{"compound": "body-centered cubic Rb", "lab value": "volume = 88.70 Å³/atom (90 K, diffraction)", "method": "r²SCAN", "volume per atom [Å3/atom]": 93}
{"compound": "Ti2O3(OH)2·2H2O", "space_group": "Fmm2", "method": "r²SCAN+rVV10", "formation energy per atom [eV atom⁻¹]": -1.9}
{"compound": "AcCuS2", "space_group": "Pnma", "system": "gap: HSE06, wavelength: 589, thickness: 500", "method": "an independent-particle absorption spectrum (r²SCAN, shifted to HSE06's gap)", "calculated absorption onset relative to the band gap [eV]": 0.13, "polarization anisotropy of the absorption onset [eV]": 0.61, "linear absorption coefficient at a wavelength of 589 nm [per μm]": 3.10, "photovoltaic efficiency limit for an absorber thickness of 500 nm [%]": 26.5, "refractive index at a wavelength of 589 nm": 2.90, "Δn at 589 nm": 0.308}
{"compound": "Li2MgCd", "space_group": "F-43m", "method": "r²SCAN, from the optical spectrum", "ħω_p (Drude) [eV]": 7.14}
{"compound": "Pb8BeMn8O11(BO3)7", "space_group": "P1", "method": "r²SCAN+U", "remark": "the magnetic order is undecided", "maximum local magnetic moment [μB]": 3.33, "saturation magnetic polarisation Js [T]": 0.52}
{"compound": "HfNb4C3N2", "space_group": "R-3m", "method": "LDA", "absorption length at 30.4 nm (TDDFT) [nm]": 6.0, "absorption length at 58.4 nm (TDDFT) [nm]": 6.6, "reflectance at a wavelength of 30.4 nm from time-dependent density functional theory [%]": 4.17, "reflectance at a wavelength of 58.4 nm from time-dependent density functional theory [%]": 30.8}
{"compound": "3R-CaSi2", "space_group": "R-3m", "method": "r²SCAN", "ab-plane ρ × λ [10⁻¹⁶ Ω m²]": 49.78, "ρλ product along [001] [10⁻¹⁶ Ω m²]": 48.47}
{"compound": "Lu7Y2Pd5Cu2", "space_group": "P4mm", "method": "r²SCAN", "D_calc [g/cm^3]": 9.94, "energy above the convex hull of competing phases [meV/atom]": 31, "energy of cohesion [eV atom⁻¹]": 4.80, "DOS at EF [per eV per atom]": 0.74}
{"compound": "WMoO6", "space_group": "P4mm", "system": "under biaxial strain of -1.6% in the (001) plane", "method": "GGA-PBEsol", "remark": "doubtful: the gap is so narrow that the bands may be crossed or inverted", "calculated minimum direct energy gap [eV]": 0.135}
{"compound": "Ti5Ni3", "space_group": "I4/mcm", "method": "r²SCAN", "magnetic moment [μB per atom]": 0.0}
{"compound": "ZnGeN2", "space_group": "R-3m", "system": "-1.2% biaxial strain in the (0001) plane", "lab value": "unstrained ZnGeN2 (Pna21): highest zone-centre phonon = 785.9 cm⁻¹ (single crystal, polarized micro-Raman)", "method": "GGA-PBEsol", "remark": "without LO-TO splitting", "highest Γ-point phonon frequency [1/cm]": 643}
{"compound": "Au/Pd(100) grown at −2% strain, 350 K and 0.5 ML s⁻¹", "method": "VASP (PBE)", "E_diff (terrace) [eV]": 0.552, "step-descent barrier [eV]": 0.488, "decimal logarithm of the island density per square centimetre": 12.59, "seed-layer fraction not covered at 1 monolayers [%]": 4.29, "atoms incorporated in the seed via site exchange [%]": 0.0}
{"compound": "LiZnP", "space_group": "F-43m", "system": "+0.75% uniaxial strain along [110]", "method": "GGA-PBE", "harmonic mean of the directional hole effective masses [m0]": 0.219, "E_strain [meV/atom]": 0.293, "uniaxial normal stress (compression negative) [GPa]": 0.915}
{"compound": "LaF3", "space_group": "P6_3/mmc", "method": "rev-vdW-DF2", "magnetic moment [μB per atom]": 0.0}
{"compound": "SrAlSiN3", "space_group": "Cc", "method": "at 0 K, r²SCAN", "largest component of the clamped Pockels tensor [pm/V]": 1.79, "maximum clamped electro-optic figure of merit n³r [pm/V]": 17.4, "constant-strain n³r normalised by the permittivity along the field for the most favourable direction [pm/V]": 1.56}
{"compound": "CaCAs2", "space_group": "R-3m", "method": "GLLB-SC", "calculated band gap Eg [eV]": 1.1}